Sn₄H₈N₂S₂ in C2/c, -1% equibiaxial strain in (001) / rVV10 / V/N: 16.1 A^3/atom
FeRhPt₆ in P4/mmm / r2SCAN meta-GGA / V/N: 14.8 A^3/atom
TiMnFeGe in F-43m / r2SCAN meta-GGA / V/N: 13.7 A^3/atom
K2NiPt3O6 in R-3m / r2SCAN+U / V/N: 16.4 A^3/atom
TiAl₃C₃ in P6₃/mmc / r2SCAN meta-GGA / V/N: 10.9 A^3/atom
Sc₂In₂GaN₅ in R-3m / PBEsol0 / V/N: 11.1 A^3/atom
BaCoNiP₂ in I-4m2 / r2SCAN meta-GGA / V/N: 18.1 A^3/atom
Ta₂AgPdAl₂ in C2/m / HSE06 hybrid DFT / V/N: 15.9 A^3/atom
L12 TaIr3 in Pm-3m / r2SCAN meta-GGA / V/N: 14.8 A^3/atom; vs experiment: volume 14.70 Å³/atom (diffraction)
Hg₃SnPb₂As₃Sb₃ in Cm / DFT (PBEsol) / V/N: 31.9 A^3/atom
W₅B₂₁ in P6₃/m / optB86b-vdW / V/N: 8.6 A^3/atom
Zn₂O(CN₂) in P-4m2 / r2SCAN+rVV10 / V/N: 12.3 A^3/atom
V₂OCl₄ in P-1 / r2SCAN+U+rVV10 / V/N: 22.4 A^3/atom
Ca₂SrCl₆ in P-62m / vdW-DF2 / V/N: 25.1 A^3/atom
BaCaSr₂Au₈ in C2/m / HSE06 hybrid DFT / V/N: 25.9 A^3/atom
NbRuPtPd in Pmmm / HSE06 hybrid DFT / V/N: 14.8 A^3/atom
HfTi3Mn8 in P3m1 / r2SCAN meta-GGA / V/N: 14.6 A^3/atom
LiCuRu₂O₆ in Cm / r2SCAN meta-GGA / V/N: 13.9 A^3/atom
Sc₂CH₂ in P-3m1 / DFT-LDA / V/N: 10.2 A^3/atom
CdZn4Se5 in I-4m2 / HSE06 hybrid DFT / V/N: 24.3 A^3/atom
CuIn₆Sb₂ in P-62m / r2SCAN meta-GGA / V/N: 25.5 A^3/atom
POF in P21, +1.2% uniaxial strain along [001] / r2SCAN+D3(BJ) / V/N: 15.6 A^3/atom
InGa₃Al₂As₂Sb₄ in P1, P1 site ordering, fraction of unlike pairs = 50% / r2SCAN meta-GGA / V/N: 27.9 A^3/atom
CuO₂F in C222₁ / SCAN+rVV10 / V/N: 10.1 A^3/atom
NbV₂Mn₃ in P4/mmm / r2SCAN meta-GGA / V/N: 14.1 A^3/atom
KCuSe₃ in C2/c / r2SCAN+rVV10 / V/N: 24.0 A^3/atom
MoRh4Pt3 in I4/mmm / r2SCAN meta-GGA / V/N: 14.5 A^3/atom
BaAu₂SiSe₃S in P1 / r2SCAN+rVV10 / V/N: 26.2 A^3/atom
ScIn₂N₃ in P-3m1 / MACE-MPA-0 (machine-learned potential) / V/N: 12.5 A^3/atom
WPt₅ in R32 / DFT (PBEsol) / V/N: 15.0 A^3/atom
PtGaAl in F-43m / r2SCAN meta-GGA / V/N: 17.2 A^3/atom
Zn8S7Se in P3m1 / AM05 / V/N: 20.2 A^3/atom